Computed values

## Ca₆GeO₈ (space group Fm3̄m), evaluated at temperature T = 600 K
r2SCAN results
lattice contribution to the thermal conductivity: 4.4 W/(m K)
isotopically pure κph: 4.4 W/(m K)
lattice thermal conductivity of a polycrystal with 100 nm grains: 3.3 W/(m K)
lattice heat diffusivity: 1.5 mm²/s
isochoric heat capacity Cv: 2.83 MJ/(m³ K)
anharmonic phonon linewidth as a percentage of phonon frequency (weighted by heat capacity): 4.6

## BaTm₂O₄ (space group Pnma), evaluated at temperature T = 600 K
r2SCAN results
lattice contribution to the thermal conductivity: 3.5 W/(m K)
isotopically pure κph: 3.5 W/(m K)
lattice thermal conductivity of a polycrystal with 100 nm grains: 2.8 W/(m K)
lattice heat diffusivity: 1.3 mm²/s
isochoric heat capacity Cv: 2.66 MJ/(m³ K)
anharmonic phonon linewidth as a percentage of phonon frequency (weighted by heat capacity): 4.6

## delafossite CuCrO₂, evaluated at temperature T = 300 K
r2SCAN+U results
phonon thermal conductivity along the a axis: 59 W/(m K)
lattice thermal conductivity κl in the b direction: 59 W/(m K)
κph ∥ c: 81 W/(m K)
lab value: thermal conductivity = 5.5 W/(m K) (polycrystal, 300 K)

## Mg₂VO₃ (space group Immm), evaluated at temperature T = 600 K
r2SCAN+U results
phonon thermal conductivity along the a axis: 17 W/(m K)
lattice thermal conductivity κl in the b direction: 15 W/(m K)
κph ∥ c: 14 W/(m K)

## Ba₇Ge(BO₃)₆ (space group R3̄), evaluated at temperature T = 600 K
r2SCAN results
phonon thermal conductivity along the a axis: 0.83 W/(m K)
lattice thermal conductivity κl in the b direction: 0.83 W/(m K)
κph ∥ c: 0.90 W/(m K)

## Rb₂Zn₃O₄ (space group C2/c), evaluated at temperature T = 300 K
r2SCAN results
lattice contribution to the thermal conductivity: 2.5 W/(m K)
isotopically pure κph: 2.5 W/(m K)
lattice thermal conductivity of a polycrystal with 100 nm grains: 1.9 W/(m K)
lattice heat diffusivity: 1.1 mm²/s
isochoric heat capacity Cv: 2.31 MJ/(m³ K)
anharmonic phonon linewidth as a percentage of phonon frequency (weighted by heat capacity): 2.6

## InCrSbO₆ (space group P4₂nm), evaluated at temperature T = 600 K
r2SCAN+U results
lattice contribution to the thermal conductivity: 6.2 W/(m K)
isotopically pure κph: 6.2 W/(m K)
lattice thermal conductivity of a polycrystal with 100 nm grains: 4.8 W/(m K)
lattice heat diffusivity: 1.8 mm²/s
isochoric heat capacity Cv: 3.38 MJ/(m³ K)
anharmonic phonon linewidth as a percentage of phonon frequency (weighted by heat capacity): 3.4

## CaMgSnO₄ (space group Imma), evaluated at temperature T = 300 K
r2SCAN results
phonon thermal conductivity along the a axis: 6.5 W/(m K)
lattice thermal conductivity κl in the b direction: 11 W/(m K)
κph ∥ c: 6.5 W/(m K)

## K₂LaBiTe₄ (space group P2/m), evaluated at temperature T = 300 K
r2SCAN+rVV10 results
lattice contribution to the thermal conductivity: 1.4 W/(m K)
isotopically pure κph: 1.4 W/(m K)
lattice thermal conductivity of a polycrystal with 100 nm grains: 1.2 W/(m K)
lattice heat diffusivity: 1.3 mm²/s
isochoric heat capacity Cv: 1.09 MJ/(m³ K)
anharmonic phonon linewidth as a percentage of phonon frequency (weighted by heat capacity): 2.7

## MgHfN₂ (space group R3̄m), evaluated at temperature T = 600 K
r2SCAN results
phonon thermal conductivity along the a axis: 9.4 W/(m K)
lattice thermal conductivity κl in the b direction: 9.4 W/(m K)
κph ∥ c: 5.5 W/(m K)

## BaNiP2O7 (space group P-1), at 300 K
r2SCAN+U results
phonon thermal conductivity along the a axis: 3.6 W/(m K)
lattice thermal conductivity κl in the b direction: 1.5 W/(m K)
κph ∥ c: 2.2 W/(m K)

## NaSr4Sb3O12 (space group P21/c), at 600 K
r2SCAN results
phonon thermal conductivity along the a axis: 1.5 W/(m K)
lattice thermal conductivity κl in the b direction: 1.5 W/(m K)
κph ∥ c: 1.5 W/(m K)

## RbTmS2 (space group R-3m), at 600 K
r2SCAN+rVV10 results
lattice contribution to the thermal conductivity: 2.3 W/(m K)
isotopically pure κph: 2.3 W/(m K)
lattice thermal conductivity of a polycrystal with 100 nm grains: 1.9 W/(m K)
lattice heat diffusivity: 1.4 mm²/s
isochoric heat capacity Cv: 1.57 MJ/(m³ K)
anharmonic phonon linewidth as a percentage of phonon frequency (weighted by heat capacity): 3.5

## ZnGaAlSe₄ (space group I4̄), evaluated at temperature T = 300 K
r2SCAN results
phonon thermal conductivity along the a axis: 9.6 W/(m K)
lattice thermal conductivity κl in the b direction: 9.6 W/(m K)
κph ∥ c: 8.4 W/(m K)

## AgZn2GaSe4 (space group Pm), at 300 K
r2SCAN results
phonon thermal conductivity along the a axis: 1.1 W/(m K)
lattice thermal conductivity κl in the b direction: 2.0 W/(m K)
κph ∥ c: 1.4 W/(m K)

## Co₂GeO₄ (space group R3̄m), evaluated at temperature T = 300 K
r2SCAN+U results
phonon thermal conductivity along the a axis: 22 W/(m K)
lattice thermal conductivity κl in the b direction: 22 W/(m K)
κph ∥ c: 24 W/(m K)